HSE06 run on CaFeSnF6 (P42nm, tetragonal) finished: ε∞ = 2.50, refractive index n = 1.58, birefringence δ = 0.021, reflectance R (hν < Eg) = 0.051, αel = 11.3 Å³ per formula unit
r2SCAN+rVV10 run on C16H14K2N6O5 (C2, monoclinic) (remark: without LO-TO splitting) finished: highest Γ-point phonon frequency = 3444 cm^-1
MACE-MPA-0 (machine-learned potential) run on BaCa2Cu2In2 (R-3m, rhombohedral) (remark: doubtful: it relaxed to a cell whose proportions differ from the given one's by over 8%) finished: softest optical mode frequency at q = 0 (negative if unstable) = 50.67 cm^-1
r2SCAN+rVV10 run on RuBi4 (P4/nbm, tetragonal) finished: C11 = 148 GPa, C12 = 52.0 GPa, C13 = 41.4 GPa, C33 = 86.2 GPa, C44 = 12.3 GPa, C66 = 45.6 GPa
PBEsol run on K3NbO2S2 (Fmm2, orthorhombic) (remark: without LO-TO splitting) finished: highest Γ-point phonon frequency = 819 cm^-1
r2SCAN run on La3SbO3 (C2/m) finished: splitting of the top two valence bands = 0.00 eV
PBEsol run on LaYGa2 (P4/mmm, tetragonal) finished: atomic volume = 23.7 Å³ per atom
r2SCAN run on SrScPt2Zn (I-4m2, tetragonal) finished: R at λ = 450 nm = 42 %, R at λ = 550 nm = 40 %, R at λ = 633 nm = 46 %, R at λ = 650 nm = 48 %
MACE-MPA-0 (machine-learned potential) run on Al6BAs7 (R3m, rhombohedral) finished: bulk modulus B0 = 83 GPa
r2SCAN run on ThCr2Si2-type LaCo2P2 (I4/mmm, tetragonal), P = 2 GPa finished: a-axis length = 3.791 Å, lattice parameter c = 10.91 Å, theoretical density = 6.750 g/cm³, mean nearest-neighbor separation = 2.382 Å, distance from phosphorus to the closest atom in its first coordination shell = 2.194 Å, maximum distance from P to its first-shell neighbors = 2.194 Å; vs experiment: LaCo2P2 (I4/mmm) at ambient pressure: a = 3.815, c = 11.04 Å
r2SCAN+rVV10 run on rh-indium sesquioxide finished: theoretical density = 7.30 g/cm³, crystal binding energy relative to isolated atoms = 4.66 eV atom⁻¹; vs experiment: density 7.3115 g/cm³ (α, corundum); In2O3 (Ia-3): cohesive energy 4.49 eV per atom
r2SCAN+D3(BJ)+SOC run on Au4GaSnSb2 (I4/mmm), neutral Sb vacancy, 32-atom cell finished: near-Fermi-level density of states (DOS, window half-width ≈ 0.4 eV) = 0.426 states/eV per atom